## NaLiTiS3 in Cm
at 0 K, r²SCAN+rVV10 results
max. clamped EO coefficient rij: 15.53 pm/V
clamped Pockels figure of merit n³r maximised over direction: 293.5 pm/V
maximum clamped n³r/ε (ε along the applied field): 10.99 pm/V

## RhHg4 in Im-3m, no. 229
DFT-PBEsol results
Allen–Dynes logarithmic average frequency: 6.4 meV
clean-limit London penetration depth: 68 nm
clean-limit coherence length: 249 nm
relative width of the superconducting gap distribution on the Fermi surface: 18 %
electron–phonon coupling constant times mean square phonon energy: 52 meV²

## CaAuSb in F-43m, no. 216
PET-OMAD-S (machine-learned potential) results
GH: 31.67 GPa
E_Hill: 81.14 GPa
elastic constant C11: 97.40 GPa
elastic constant C12: 43.86 GPa
elastic constant C44: 35.44 GPa
Poisson's ratio νH in the Hill approximation: 0.281

## Fe2SeI4 in C2, no. 5
DFT (r2SCAN) results
ρ_calc: 4.31 g/cc
cohesive energy per atom: 2.73 eV per atom

## Ca2(CN2)Te in P2/m, no. 10
r²SCAN+rVV10 results
magnetization M: 0.0 Bohr magnetons per atom

## Cs4CoSe2I2 in Immm, no. 71
r²SCAN+rVV10 results
average volume per atom: 42 Å3/atom

## PbLu2Se4 in Cmc21, no. 36
r²SCAN with spin-orbit coupling results
VBM spin splitting (r2SCAN): 25 meV
Rashba parameter at the VBM (r2SCAN): 0.36 eV Å
uniaxial share of the spin texture around the valence band maximum, calculated with r2SCAN: 59 %
r2SCAN overall share of valence-band-edge spins along a single axis: 57 %
CB-edge spin splitting Δc from r2SCAN: 1 meV

## V3S4Se2 in P-3m1, no. 164, under uniaxial strain of +1.5% in the [11-20] direction, other dimensions fixed
DFT (LDA) results
remark: doubtful
magnetization M: 0.0 Bohr magnetons per atom

## Sillén-type BaBiO2Br in Cmcm, no. 63
r²SCAN+rVV10 results
G-modulus: 23 GPa
elastic modulus (E): 58 GPa

## BaCa2Au3 in Cmcm
DFT-PBE results
average volume per atom: 29 Å3/atom

## Pt3CuAl4 in R3, no. 146, Li_Cu, 1 in every 4 substituted
DFT (r2SCAN) results
ΔE_sub: -0.3 eV

## CdCl2 in R-3m, no. 166, freestanding sheet, 3-layer slab
PBE+D3(BJ) results
average nearest-neighbor distance: 2.649 Å
vertical distance between the top and bottom atoms: 14.68 Å
mean spacing of neighbouring layers: 5.887 Å

## K2Na2Mn3O6 in P-1, no. 2
DFT (r2SCAN) results
maximum site-projected spin moment: 3.550 μ_B

## AgFe3O6 in C2/m, no. 12
r²SCAN+U results
ρ_calc: 4.93 g/cc
ΔE vs. competing phases: 163 meV per atom

## ZrO2 in P42/nmc, no. 137, (100) facet, 3.6 Å thick film
PBE0@PBE results
computed lowest direct bandgap: 6.254 eV
expt.: ZrO2 (tetragonal, P42/nmc): smallest direct gap = 5.87 eV (film, nanostructure, 5 nm layers in Al2O3 nanolaminate, Al2O3 absorption subtracted, optical transmission and reflection)

## AgHgSBr in Pmc21, no. 26, start: r²SCAN
G₀W₀@r²SCAN results
G0W0-corrected r2SCAN minimum direct band gap: 3.00 eV
lowest direct bandgap relative to the fundamental bandgap (one-shot GW from r2SCAN): 0.14 eV

## PbSe in P4/nmm, no. 129
DFT-PBE results
magnetization M: 0.0 Bohr magnetons per atom

## KNa2As in Fm-3m, no. 225
hybrid DFT (HSE06) results
computed VBM–CBM gap: 1.2 eV

## Ge5As2Te in Imm2, no. 44
r²SCAN+rVV10 results
ρ_calc: 5.39 g/cc
cohesive energy per atom: 3.60 eV per atom
Fermi-level density of states: 0.084 per eV per atom

## BeCdZnTe3 in P3m1, no. 156
PET-OMAD-S (machine-learned potential) results
ΔHf: -0.3 eV per atom

## 1T-TaS2 in P-3m1, sheet, 3 layers
PBE+D3(BJ) results
energy of cleavage: 0.6 J/m2

## KBa4Bi3O in I4/mcm, no. 140
r²SCAN+rVV10 results
ρ_calc: 6.06 g/cc
ΔE vs. competing phases: -35 meV per atom
cohesive energy per atom: 3.75 eV per atom

## Hf3ZrO8 in P1, no. 1
DFT (r2SCAN) results
G-modulus: 115 GPa
elastic modulus (E): 294 GPa

## NaGd2F7 in P21, no. 4
DFT-PBE results
computed smallest valence-to-conduction band separation at the same k-point: 4.46 eV

## CaZnSe2 in P-4m2, no. 115, (111) facet
r²SCAN+rVV10 results
surface ionisation energy: 4.0 eV

## rock-salt YbS in Fm-3m, no. 225
hybrid DFT (HSE06) results
computed VBM–CBM gap: 1.0 eV
expt.: band gap = 1.0 eV (approximate)

## 4H-Ag in P63/mmc, no. 194, (0001) biaxial strain, ε = -3%
DFT (r2SCAN) results
average volume per atom: 17 Å3/atom
expt.: unstrained Ag (P63/mmc): volume = 18.04 Å³/atom (diffraction)

## YRhH3 in Cmcm, no. 63
DFT-PBEsol results
electrical resistivity at 300 K: 18 micro-ohm cm

## SrPdSi3 in I4mm
DFT (r2SCAN) results
phonon-limited resistivity at 300 K along the most conductive direction (r2SCAN): 18.73 micro-ohm cm
ratio of the largest to the smallest principal resistivity calculated with r2SCAN: 2.03
phonon-limited electrical resistivity at 77 K from the Ziman formula: 2.89 micro-ohm cm
r2SCAN phonon-limited TCR at 300 K: 0.38 % per K
electron transport lifetime τtr at 300 K (Drude model, r2SCAN): 7.9 fs
ħω_p (r²SCAN): 5.26 eV

## KBaVSe4 in P21/m, no. 11
DFT-PBE results
ρ_calc: 3.91 g/cc
ΔE vs. competing phases: -51 meV per atom
cohesive energy per atom: 3.91 eV per atom

## AuCu I
vdW-DF-cx results
density of states within about 0.2 eV of the Fermi energy: 0.301 states/eV per atom
mean carrier speed at the Fermi energy: 9.835 10⁵ m/s

## CsCl-type PdCa in Pm-3m, no. 221
DFT (r2SCAN) results
average volume per atom: 22 Å3/atom